* Nb22S36F7 (#8): r2SCAN+rVV10 density 3.73 g/cm^3, formation energy with respect to competing phases 47 meV per atom, cohesive energy per atom 5.62 eV atom⁻¹
* potassium metaplumbate (#36): PBEsol density 5.012 g/cm^3, mean nearest-neighbour distance 2.289 angstrom, a-axis length 10.63 angstrom, lattice constant b 6.933 angstrom, unit-cell edge length c 5.998 angstrom, mean distance between the potassium site and the 6 closest atoms 2.819 angstrom [observed: a = 10.64, b = 7.09, c = 5.98 Å (on the paper's own axes)]
* CaTi2Bi2O (#123): r2SCAN (remark: elastically unstable) density 7.07 g/cm^3
* amorphous Si–Ge–Al–O (17.7 at.% Si, 11.6 at.% Ge, 4.8 at.% Al and 65.9 at.% O): r2SCAN+rVV10 (remark: a learned potential made the glass) density 2.886 g/cm^3, Young's modulus 64.523 GPa, average cation CN 4.024, average bond distance 1.681 angstrom, formation energy -2.537 eV atom⁻¹
* ScAgSe2 (#12): r2SCAN density 5.914 g/cm^3, mean nearest-neighbour distance 2.761 angstrom, a-axis length 6.754 angstrom, lattice constant b 3.899 angstrom, unit-cell edge length c 6.627 angstrom, conventional-cell β 90.11 deg [observed: ScAgSe2 (orthorhombic, AgErSe2 type, P212121): density = 5.33 g/cm³ (X-ray density)]
* LaCu3Cr4O12 (Im-3): r2SCAN+U density 6.18 g/cm^3, formation energy with respect to competing phases 19 meV per atom
* amorphous SnSiTe (atomic ratio Sn:Si:Te = 7:34:59): r2SCAN+rVV10 (remark: a learned potential made the glass) density 4.540 g/cm^3, Young's modulus 21.886 GPa, mean coordination 2.820, average bond distance 2.589 angstrom, formation energy 0.001 eV atom⁻¹
* ScWMoO6 (#163): r2SCAN+U density 6.66 g/cm^3
* Co2PtGe (#119): r2SCAN density 12.69 g/cm^3, formation energy with respect to competing phases 173 meV per atom, cohesive energy per atom 4.82 eV atom⁻¹, total DOS at the Fermi energy 0.67 per eV per atom
* Co6H (P-31m): r2SCAN density 8.94 g/cm^3, cohesive energy per atom 4.34 eV atom⁻¹, total DOS at the Fermi energy 0.64 per eV per atom
* AgCr5S8 (#8): r2SCAN density 3.89 g/cm^3, formation energy with respect to competing phases 51 meV per atom, cohesive energy per atom 4.05 eV atom⁻¹
* RbFeIrAs2 (I-4m2): r2SCAN density 7.307 g/cm^3, mean nearest-neighbour distance 2.639 angstrom, avg. distance from Ir to its 4 NNs 2.419 angstrom, avg. distance from Fe to its 4 NNs 2.419 angstrom
* cotunnite-type plumbous bromide (#62): PBEsol density 6.822 g/cm^3, mean nearest-neighbour distance 2.976 angstrom, a-axis length 7.949 angstrom, lattice constant b 4.679 angstrom, unit-cell edge length c 9.607 angstrom, mean first-shell distance at the Br site 3.108 angstrom [observed: density = 6.66 g/cm³, a = 8.059, b = 4.732, c = 9.54 Å (diffraction, on the paper's own axes)]
* MnAu (P4/mmm): r2SCAN density 12.69 g/cm^3, formation energy with respect to competing phases -12 meV per atom, cohesive energy per atom 3.66 eV atom⁻¹, total DOS at the Fermi energy 0.34 per eV per atom
* KRbMgZn2Se4 (#8): r2SCAN density 4.236 g/cm^3, mean nearest-neighbour distance 2.686 angstrom, a-axis length 15.73 angstrom, lattice constant b 3.999 angstrom, unit-cell edge length c 7.816 angstrom, conventional-cell β 108.3 deg
* LiCaTeI (#160): r2SCAN density 3.123 g/cm^3, mean nearest-neighbour distance 2.846 angstrom, a-axis length 4.886 angstrom, unit-cell edge length c 23.27 angstrom, mean distance between the calcium site and the 4 closest atoms 3.029 angstrom
* stannic selenite (#14): r2SCAN density 4.11 g/cm^3, formation energy with respect to competing phases -48 meV per atom, cohesive energy per atom 3.96 eV atom⁻¹ [observed: density = 4.68 g/cm³ (β, monoclinic, single crystal, calculated from X-ray cell)]
* Y2S2Se (R-3m): r2SCAN+D3(BJ) density 4.037 g/cm^3, mean nearest-neighbour distance 2.701 angstrom, avg. distance from Y to its 6 NNs 2.818 angstrom
* Fe3Co8Pd2 (#12): PBEsol density 9.600 g/cm^3, mean nearest-neighbour distance 2.432 angstrom, a-axis length 14.83 angstrom, lattice constant b 3.557 angstrom, unit-cell edge length c 5.605 angstrom, conventional-cell β 94.79 deg
* HfAl3Si (#63): r2SCAN density 5.44 g/cm^3, formation energy with respect to competing phases 59 meV per atom, cohesive energy per atom 4.65 eV atom⁻¹, total DOS at the Fermi energy 0.27 per eV per atom
* MgAl2Se4 (#66): HSE06 density 3.990 g/cm^3, mean nearest-neighbour distance 2.479 angstrom, a-axis length 6.234 angstrom, lattice constant b 10.36 angstrom, unit-cell edge length c 10.16 angstrom, mean distance between the magnesium site and the 8 closest atoms 3.057 angstrom
* Mn7PdN2 (P4/mmm): r2SCAN density 6.84 g/cm^3, formation energy with respect to competing phases 6 meV per atom, cohesive energy per atom 4.05 eV atom⁻¹, total DOS at the Fermi energy 0.39 per eV per atom
* amorphous Si–O–N (38.7 at.% Si, 29.4 at.% O and 31.9 at.% N): r2SCAN+rVV10 (remark: a learned potential made the glass) density 2.75 g/cm^3
* RbRhTe2 (P-3m1): r2SCAN+rVV10 density 6.30 g/cm^3, formation energy with respect to competing phases 10 meV per atom, cohesive energy per atom 3.61 eV atom⁻¹